DFT results

BaCaI4 (#13) by r2SCAN+rVV10 -> density 4.37 g/cm³, energy above competing phases 41 meV/atom, cohesive energy 3.64 eV/atom
Hf2VCN2 (P3m1) by DFT-PBEsol -> lowest optical phonon at the zone centre (negative if imaginary) 101.9 cm⁻¹
fluorite-type AuGa2, +2.4% axial strain in the [001] direction by CHGNet 0.3.0 (machine-learned potential) -> lowest optical phonon at the zone centre (negative if imaginary) 42.70 cm⁻¹
Sr2MgZnF8 (#123), (1,1) superlattice by SevenNet-l3i5 (machine-learned potential) -> volume 13.7 Å³/atom
MgZnSe2 (R-3m) by HSE06@PBE -> calculated smallest direct gap 1.522 eV
NaInSe2 (#166) by DFT-HSE06 -> calculated band gap 1.84 eV
WSi2N4 (#160) by DFT-r2SCAN -> electronic permittivity by r2SCAN 6.49
L10 PdPt (#123) by DFT-r2SCAN (remark: doubtful) -> energy of mixing from Pd and Pt in the Fm-3m structure -37.21 meV/atom
NbCu (#194) by PET-OMAD-S (machine-learned potential) -> elastic constant C11 156.8 GPa, elastic constant C12 176.7 GPa, elastic constant C13 140.4 GPa, elastic constant C33 191.2 GPa, elastic constant C44 71.40 GPa
Hf5SbTe4 (#38) by DFT (LDA) -> calculated band gap 0.00 eV
Y2HgF7 (C2/m) by DFT-PBE -> density 5.74 g/cm³, energy above competing phases 50 meV/atom, cohesive energy 5.15 eV/atom
NaH2Se(SeH) (P21) by DFT-r2SCAN -> density 2.58 g/cm³, energy above competing phases 34 meV/atom, cohesive energy 2.52 eV/atom
PdZrCl6 (P-1) by HSE06+D3 -> calculated band gap 2.51 eV
caesium manganate (Cs2MnO4) (#62) by r2SCAN+U (remark: the magnetic order is undecided) -> net magnetic moment 0.14 μB/atom
TlPbSbO3 (#2) by r2SCAN+rVV10 -> calculated least direct gap 1.50 eV
silicon dioxide (SiO2) (#141) by revPBE -> calculated band gap 6.02 eV; vs experimental value: SiO2 (amorphous): band gap = 8.9 eV (approximate)
hcp Mg (P63/mmc), +3% biaxial strain in the (10-10) plane by PET-OMAD-S (machine-learned potential) -> lowest optical phonon at the zone centre (negative if imaginary) 119.6 cm⁻¹
TiAl3-type NbGa3 by DFT-PBEsol -> phonon-limited resistivity at 300 K 23.9 μΩ cm
LiYRuRh3 (#186) by DFT-r2SCAN -> density 8.54 g/cm³, cohesive energy 5.07 eV/atom, states at Fermi level 0.777 per eV per atom
MgNi2Sn (Fm-3m) by DFT-PBEsol -> density of states within about 0.2 eV of the Fermi level 0.495 states/eV per atom, mean Fermi velocity 6.521 10⁵ m/s, shear modulus (Hill average) 53.80 GPa, Young's modulus (Hill average) 141.8 GPa, elastic constant C11 163.6 GPa, elastic constant C12 113.0 GPa
ZrTiN2O (Cc), -3% biaxial strain in the (001) plane, other dimensions held by DFT-PBE -> hole mass (harmonic mean over directions) 1.599 m_e, energy relative to the unstrained cell 37.35 meV/atom, mean in-plane stress, positive in tension -18.08 GPa
RbCu4TeS2 (#123) by DFT-r2SCAN -> energy above competing phases -10 meV/atom
HgI2-type zinc dichloride, 2D form, 1L nanosheet by PBE+D3(BJ) -> cleavage energy 0.19 J/m2
ε-InSe (P-6m2), sheet, 2 layers by PET-OMat-S+D3(BJ) (machine-learned potential) -> cleavage energy 0.32 J/m2
TaW2Cu (#216) by PBE+SOC -> volume 15.7 Å³/atom
β-beryllia by GW (G0W0@PBE) -> calculated band gap 9.98 eV; vs experimental value: BeO (wurtzite, P63mc): band gap = 10.6 eV
lutetium oxyiodide (LuOI) (#129) by r2SCAN+rVV10 -> volume 22.5 Å³/atom; vs experimental value: volume = 22.80 Å³/atom (293 K, diffraction)
beta-tin, +0.8% equibiaxial strain in (001) by DFT-r2SCAN -> volume 27.8 Å³/atom; vs experimental value: unstrained Sn (I41/amd): volume = 27.05 Å³/atom (diffraction)
BeY3PS4 (P-43m), -3% biaxial strain in the (001) plane by PBE0@PBE -> calculated smallest direct gap 3.104 eV
Ti2RuMo (#123) by SevenNet-l3i5 (machine-learned potential) -> volume 15.1 Å³/atom
B2 ScCu (Pm-3m) by DFT-PBEsol -> volume 16.5 Å³/atom; vs experimental value: volume = 17.26 Å³/atom (diffraction)
Rb2ZnSnS4 (#82) by DFT-r2SCAN -> volume 28.5 Å³/atom